Calculated properties

MoN (Pnma) | r2SCAN (remark: metallic, and in good metals electrons carry most of the heat) | B/G 1.57 | longitudinal wave speed c_L 8.44 km/s | transverse wave speed c_T 4.95 km/s | average sound velocity 5.49 km/s | Debye characteristic temperature 757 K | lower limit of lattice thermal conductivity 2.2 W/mK
Al2VO(BO3)2 (R32) | r2SCAN+U | B/G 2.55 | longitudinal wave speed c_L 8.13 km/s | transverse wave speed c_T 4.13 km/s | average sound velocity 4.62 km/s | Debye characteristic temperature 600 K | lower limit of lattice thermal conductivity 1.7 W/mK
Hg3BeSe4 (I-42m) | r2SCAN+rVV10 | B/G 3.18 | longitudinal wave speed c_L 3.33 km/s | transverse wave speed c_T 1.57 km/s | average sound velocity 1.76 km/s | Debye characteristic temperature 179 K | lower limit of lattice thermal conductivity 0.42 W/mK
Mn3Sn2Ge (P6/mmm) | r2SCAN (remark: metallic, and in good metals electrons carry most of the heat) | B/G 1.46 | longitudinal wave speed c_L 4.99 km/s | transverse wave speed c_T 2.98 km/s | average sound velocity 3.30 km/s | Debye characteristic temperature 375 K | lower limit of lattice thermal conductivity 0.89 W/mK
AlV3O6 (C2) | r2SCAN+U | B/G 2.09 | longitudinal wave speed c_L 7.68 km/s | transverse wave speed c_T 4.15 km/s | average sound velocity 4.63 km/s | Debye characteristic temperature 627 K | lower limit of lattice thermal conductivity 1.8 W/mK
Y2ScInN (P4/mmm) | r2SCAN (remark: metallic, and in good metals electrons carry most of the heat) | B/G 1.34 | longitudinal wave speed c_L 5.88 km/s | transverse wave speed c_T 3.60 km/s | average sound velocity 3.97 km/s | Debye characteristic temperature 430 K | lower limit of lattice thermal conductivity 0.96 W/mK
La2PtCu3Ge4 (P-4m2) | r2SCAN (remark: metallic, and in good metals electrons carry most of the heat) | B/G 2.37 | longitudinal wave speed c_L 4.43 km/s | transverse wave speed c_T 2.31 km/s | average sound velocity 2.58 km/s | Debye characteristic temperature 291 K | lower limit of lattice thermal conductivity 0.72 W/mK
Rb2Ni(SeO4)2·6H2O (P21/c) | r2SCAN+U | B/G 2.75 | longitudinal wave speed c_L 3.71 km/s | transverse wave speed c_T 1.84 km/s | average sound velocity 2.06 km/s | Debye characteristic temperature 272 K | lower limit of lattice thermal conductivity 0.81 W/mK
LiEuP4O12 (C2/c) | r2SCAN | B/G 1.77 | longitudinal wave speed c_L 5.35 km/s | transverse wave speed c_T 3.04 km/s | average sound velocity 3.38 km/s | Debye characteristic temperature 432 K | lower limit of lattice thermal conductivity 1.2 W/mK
Ga5Al2 (C2/c) | r2SCAN (remark: metallic, and in good metals electrons carry most of the heat) | B/G 5.51 | longitudinal wave speed c_L 3.84 km/s | transverse wave speed c_T 1.47 km/s | average sound velocity 1.66 km/s | Debye characteristic temperature 189 K | lower limit of lattice thermal conductivity 0.55 W/mK
BaAg2Nb2O7 (Imm2) | r2SCAN | B/G 2.65 | longitudinal wave speed c_L 5.46 km/s | transverse wave speed c_T 2.73 km/s | average sound velocity 3.07 km/s | Debye characteristic temperature 375 K | lower limit of lattice thermal conductivity 1.0 W/mK
Er10Ru10C19 (Cm) | r2SCAN (remark: metallic, and in good metals electrons carry most of the heat) | B/G 1.84 | longitudinal wave speed c_L 5.94 km/s | transverse wave speed c_T 3.33 km/s | average sound velocity 3.71 km/s | Debye characteristic temperature 476 K | lower limit of lattice thermal conductivity 1.3 W/mK
BaScTe2F (P4/mmm) | r2SCAN+rVV10 | B/G 1.63 | longitudinal wave speed c_L 4.33 km/s | transverse wave speed c_T 2.52 km/s | average sound velocity 2.79 km/s | Debye characteristic temperature 274 K | lower limit of lattice thermal conductivity 0.57 W/mK
Ni2In-type EuH2 | r2SCAN | B/G 1.58 | longitudinal wave speed c_L 3.68 km/s | transverse wave speed c_T 2.16 km/s | average sound velocity 2.39 km/s | Debye characteristic temperature 306 K | lower limit of lattice thermal conductivity 0.82 W/mK
Sc2MgZrRh4 (R-3m) | r2SCAN (remark: metallic, and in good metals electrons carry most of the heat) | B/G 2.35 | longitudinal wave speed c_L 5.53 km/s | transverse wave speed c_T 2.88 km/s | average sound velocity 3.22 km/s | Debye characteristic temperature 378 K | lower limit of lattice thermal conductivity 0.97 W/mK
GaAlSe3 (Cmc21) | r2SCAN+rVV10 | B/G 1.85 | longitudinal wave speed c_L 3.73 km/s | transverse wave speed c_T 2.09 km/s | average sound velocity 2.33 km/s | Debye characteristic temperature 244 K | lower limit of lattice thermal conductivity 0.55 W/mK
Co(VO)2(PO4)2 (P21/c) | r2SCAN+U | B/G 1.63 | longitudinal wave speed c_L 6.80 km/s | transverse wave speed c_T 3.95 km/s | average sound velocity 4.38 km/s | Debye characteristic temperature 581 K | lower limit of lattice thermal conductivity 1.6 W/mK
ZrCu6Zn6 (Immm) | r2SCAN (remark: metallic, and in good metals electrons carry most of the heat) | B/G 2.70 | longitudinal wave speed c_L 4.84 km/s | transverse wave speed c_T 2.41 km/s | average sound velocity 2.71 km/s | Debye characteristic temperature 339 K | lower limit of lattice thermal conductivity 0.95 W/mK
Sc2CoGa (P4/mmm) | r2SCAN (remark: metallic, and in good metals electrons carry most of the heat) | B/G 1.49 | longitudinal wave speed c_L 5.78 km/s | transverse wave speed c_T 3.44 km/s | average sound velocity 3.81 km/s | Debye characteristic temperature 439 K | lower limit of lattice thermal conductivity 1.1 W/mK
Mn5Co (Cmmm) | r2SCAN (remark: metallic, and in good metals electrons carry most of the heat) | B/G 1.50 | longitudinal wave speed c_L 5.11 km/s | transverse wave speed c_T 3.04 km/s | average sound velocity 3.36 km/s | Debye characteristic temperature 420 K | lower limit of lattice thermal conductivity 1.1 W/mK
Bi(TeO3)F (Pca21) | r2SCAN | B/G 2.47 | longitudinal wave speed c_L 3.54 km/s | transverse wave speed c_T 1.82 km/s | average sound velocity 2.04 km/s | Debye characteristic temperature 245 K | lower limit of lattice thermal conductivity 0.65 W/mK
YMgPdZn (F-43m) | r2SCAN (remark: metallic, and in good metals electrons carry most of the heat) | B/G 3.18 | longitudinal wave speed c_L 4.31 km/s | transverse wave speed c_T 2.03 km/s | average sound velocity 2.28 km/s | Debye characteristic temperature 253 K | lower limit of lattice thermal conductivity 0.65 W/mK
ScMgAu (P-62m) | r2SCAN (remark: metallic, and in good metals electrons carry most of the heat) | B/G 3.60 | longitudinal wave speed c_L 4.01 km/s | transverse wave speed c_T 1.81 km/s | average sound velocity 2.04 km/s | Debye characteristic temperature 223 K | lower limit of lattice thermal conductivity 0.57 W/mK
Ca4Mg3Zn (P4/mmm) | r2SCAN (remark: metallic, and in good metals electrons carry most of the heat) | B/G 1.76 | longitudinal wave speed c_L 4.87 km/s | transverse wave speed c_T 2.77 km/s | average sound velocity 3.08 km/s | Debye characteristic temperature 297 K | lower limit of lattice thermal conductivity 0.61 W/mK
Mg2Ni2Ga (C2/c) | r2SCAN (remark: metallic, and in good metals electrons carry most of the heat) | B/G 2.15 | longitudinal wave speed c_L 5.27 km/s | transverse wave speed c_T 2.82 km/s | average sound velocity 3.15 km/s | Debye characteristic temperature 380 K | lower limit of lattice thermal conductivity 1.0 W/mK
Zn2Cr2O7 (C2/c) | r2SCAN+U | B/G 1.88 | longitudinal wave speed c_L 4.82 km/s | transverse wave speed c_T 2.69 km/s | average sound velocity 3.00 km/s | Debye characteristic temperature 383 K | lower limit of lattice thermal conductivity 1.0 W/mK
1T-NbS2 (P-3m1) | r2SCAN+rVV10 (remark: metallic, and in good metals electrons carry most of the heat) | B/G 1.44 | longitudinal wave speed c_L 4.52 km/s | transverse wave speed c_T 2.71 km/s | average sound velocity 3.00 km/s | Debye characteristic temperature 332 K | lower limit of lattice thermal conductivity 0.76 W/mK; vs experimental value: NbS2 (2H, P63/mmc): Debye temperature = 259 K (calorimetric, heat capacity)
Zr2Zn3Ga (Fmmm) | r2SCAN (remark: metallic, and in good metals electrons carry most of the heat) | B/G 1.42 | longitudinal wave speed c_L 5.60 km/s | transverse wave speed c_T 3.37 km/s | average sound velocity 3.73 km/s | Debye characteristic temperature 431 K | lower limit of lattice thermal conductivity 1.0 W/mK
Cs2CeS3 (Cmcm) | r2SCAN+rVV10 | B/G 3.54 | longitudinal wave speed c_L 2.82 km/s | transverse wave speed c_T 1.28 km/s | average sound velocity 1.44 km/s | Debye characteristic temperature 129 K | lower limit of lattice thermal conductivity 0.27 W/mK
Mg6ZnMnO8 (P4/mmm) | r2SCAN+U | B/G 1.47 | longitudinal wave speed c_L 8.67 km/s | transverse wave speed c_T 5.17 km/s | average sound velocity 5.73 km/s | Debye characteristic temperature 802 K | lower limit of lattice thermal conductivity 2.3 W/mK
Y2NiAu (P21/m) | r2SCAN (remark: metallic, and in good metals electrons carry most of the heat) | B/G 3.77 | longitudinal wave speed c_L 3.78 km/s | transverse wave speed c_T 1.68 km/s | average sound velocity 1.89 km/s | Debye characteristic temperature 201 K | lower limit of lattice thermal conductivity 0.51 W/mK
Co2Si-type Sr2Ge | r2SCAN | B/G 1.65 | longitudinal wave speed c_L 3.65 km/s | transverse wave speed c_T 2.11 km/s | average sound velocity 2.34 km/s | Debye characteristic temperature 216 K | lower limit of lattice thermal conductivity 0.42 W/mK